| compound | symmetry | case | method | remark | volume [Å³/atom] | measured |
|---|---|---|---|---|---|---|
| Ta4Ru3Al | P4/mmm | - | DFT-r2SCAN | - | 16.1 | - |
| Ga5N3P2 | R3m | +3% biaxial strain in the (0001) plane | SevenNet-l3i5 (machine-learned potential) | - | 15.7 | - |
| ordered ScTe0.5S0.5 | P4/mmm | - | DFT-r2SCAN | - | 22.0 | - |
| Mg2CdZnO4 | P4mm | -4.5% biaxial strain in the (001) plane | BLYP | - | 11.7 | - |
| LaBiPuO2 | I4mm | - | DFT-r2SCAN | - | 22.4 | - |
| SrSn2Se4 | Fdd2 | - | LAK | it relaxed far from the starting structure | 33.0 | volume = 28.99 Å³/atom (293 K, diffraction) |
| Zn2ScAlO5 | P63/mmc | - | DFT-r2SCAN | - | 11.0 | - |
| indium metal (In) | I4/mmm | uniaxially strained by +3% along [001] | PBEsol+D3 | - | 24.8 | unstrained In (I4/mmm): volume = 26.14 Å³/atom (diffraction) |
| Sr2ZnBiAs | Cmc21 | - | r2SCAN+rVV10 | - | 30.5 | - |
| LiNbCu4 | F-43m | - | vdW-DF-cx | - | 13.1 | - |
| NaCaBiBr6 | P-31c | - | r2SCAN+rVV10 | - | 32.5 | - |
| DyCrTeO6 | P-31c | - | r2SCAN+U | - | 12.2 | - |